Computed values

Compound; Space group; Case; measured; Functional; Remark; E_vac − E_VBM [eV]
karrooite (magnesium dititanate); No. 63; (001) surface, O-terminated, with TiO beneath, from the bulk band edges; -; hybrid DFT (HSE06); -; 8.06
CaFeTi₂O₆; No. 137; (100) surface, Ca₂Fe₂O₄-terminated, with 3 O beneath, from the bulk band edges; -; hybrid DFT (HSE06); -; 3.71
Cu2MoO4; Fddd; (111) surface, ending in half a plane of Cu over CuO3, from the bulk band edges; -; DFT (r2SCAN); -; 5.37
Ho₃GaO₆; No. 36; (010) surface, terminated by 2 O, with O beneath, from the bulk band edges; -; hybrid DFT (HSE06); 4f levels left out; 7.80
orthorhombic diantimony triselenide; -; (201) surface, Se-terminated, with Sb beneath, from the bulk band edges; Sb2Se3 (orthorhombic, Pbnm setting, Pnma): surface ionisation energy = 5.13 eV ((100) face, XPS valence band edge and secondary electron cut-off); r²SCAN+rVV10; -; 5.32
Cs₂RbBiF₆; No. 225; (100) surface, F-terminated, with 2 Cs beneath, from the bulk band edges; -; DFT (r2SCAN); -; 5.64
Ca₅TeSe₄; No. 87; (110) surface, CaSe-terminated, with CaSe and CaSe beneath, from the bulk band edges; -; hybrid DFT (HSE06); -; 5.04
In₂AsP; No. 115; (112) surface; -; DFT (r2SCAN); -; 5.23
B-Ta2O5; C2/c; (100) surface, ending in O over Ta, from the bulk band edges; -; DFT (r2SCAN); -; 8.11
Cs₂PbBr₆; No. 225; (111) surface; -; r²SCAN+rVV10; -; 6.64
La₃BO₃N₂; No. 62; (101) surface, LaN-terminated, with O beneath, from the bulk band edges; -; hybrid DFT (HSE06); -; 3.92
TiGeTe6; C2/m; sheet, 2 layers; -; MS1; -; 4.79
MgZn₂S₃; No. 36; (010) surface, MgZn₂S₃-terminated, with MgZn₂S₃ beneath, from the bulk band edges; -; hybrid DFT (HSE06); -; 6.93
Cd₂Zn₃STe₄; No. 160; (112̄0) surface, 8.6 Å thin film; -; hybrid DFT (HSE06); -; 5.90
InGaAsSb; No. 8; (010) surface, 10.8 Å thin film; -; sX-LDA; -; 5.17
NiCrO₄ (nickel(II) chromate); No. 63; (011) surface; -; DFT (r2SCAN); -; 7.35
InGaS₂; No. 10; (101̄) surface; -; r²SCAN+rVV10; -; 6.21
PtSi₃P₂; No. 1; (203̄) surface, SiP-terminated, with PtSi₂P beneath, from the bulk band edges; -; hybrid DFT (HSE06); -; 5.34
KPO₃NH₃ (potassium hydrogen phosphoramidate); No. 14; (010) surface, terminated by 3 O, with PH₃ beneath, from the bulk band edges; -; hybrid DFT (HSE06); -; 7.70
C12H8Hg2I4N6; P-1; (11-1) surface, ending in I (out of HgNI) over Hg (out of HgNI), I, H (out of CH3), CH2 (out of CH3) and 2 C, from the bulk band edges; -; r²SCAN+rVV10; -; 6.04
BiTiNbO₆; No. 1; (001) surface, terminated by half a plane of Bi, with O and O beneath, from the bulk band edges; -; hybrid DFT (HSE06); -; 6.28
MgTiN₂; No. 166; (101̄4) surface, MgTiN₂-terminated, with MgTiN₂ beneath, from the bulk band edges; -; DFT (r2SCAN); -; 4.19
Ba₂Ti₃O₈; No. 12; (311̄) surface, O-terminated, with O and Ti beneath, from the bulk band edges; -; hybrid DFT (HSE06); -; 6.61
FeAlF₆; No. 148; (011̄2) surface, F-terminated, with 2 F beneath, from the bulk band edges; -; r²SCAN+U; -; 11.69
Sr3Ti2O5F4; I4/mmm; (001) surface, ending in half a plane of F over Sr, from the bulk band edges; -; DFT (r2SCAN); -; 7.18
BaSeO4; Pnma; (100) surface, ending in O over Ba, from the bulk band edges; -; hybrid DFT (HSE06); -; 7.11
Sr₆Bi₂AsP; No. 14; (001) surface, terminated by half a plane of Sr₂Bi₂, with 2 Sr beneath, from the bulk band edges; -; hybrid DFT (HSE06); -; 3.92
BeCdSe₂; No. 26; (010) surface, 13.9 Å thin film; -; DFT (PBEsol); -; 5.47
AgInAl₄Se₈; No. 5; (001) surface, AgAlSe₂-terminated, with AlSe beneath, from the bulk band edges; -; r²SCAN+rVV10; -; 6.74
TlSbF6; C2/m; (100) surface, 15.3 Å film; -; HSE12s; -; 9.28
Hf₂N₂S; No. 71; (011) surface; -; r²SCAN+rVV10; -; 5.83
high-temperature La₂WO₆; -; (100) surface, terminated by 2 O, with La₂WO₂ beneath, from the bulk band edges; -; DFT (r2SCAN); -; 7.49